Calculated properties

Within optB86b-vdW, cinnabar (mercury(II) sulfide) in P3₂21 is found to have a calculated E_g^dir of 1.190 eV. Measurements on it find a band gap of 2.0 eV.
Within r²SCAN+D3(BJ)-ATM, LaLuNb₂O₈ in I4̄ is found to have a calculated E_g^dir of 4.419 eV.
Within HISS, Pb2SnZnSe4 in Pm is found to have a calculated E_g^dir of 2.187 eV.
CaMoS₄ in I4₁/a was studied in HSE06 hybrid DFT, where its calculated E_g^dir equals 1.394 eV and its reciprocal of the direction-averaged inverse hole effective mass equals 1.178 mₑ.
Within evGW0@PBEsol, PbTi₂O₅ in Pmmn (under an applied pressure of 4.5 GPa) is found to have a calculated E_g^dir of 4.393 eV.
CdInPS in R3m (+1.2% uniaxial strain along [0001]) was studied in PBEsol0, where its calculated E_g^dir equals 2.004 eV.
Sn₃Br₄I₂ in P3̄m1 (ε_biax = -2% in the (0001) plane) was studied in MGGAC, where its calculated E_g^dir equals 2.378 eV.
Within M08-HX, ordered Mg₀.₂₅Hg₀.₇₅S₀.₅Se₀.₅ in R3m is found to have a calculated E_g^dir of 2.834 eV.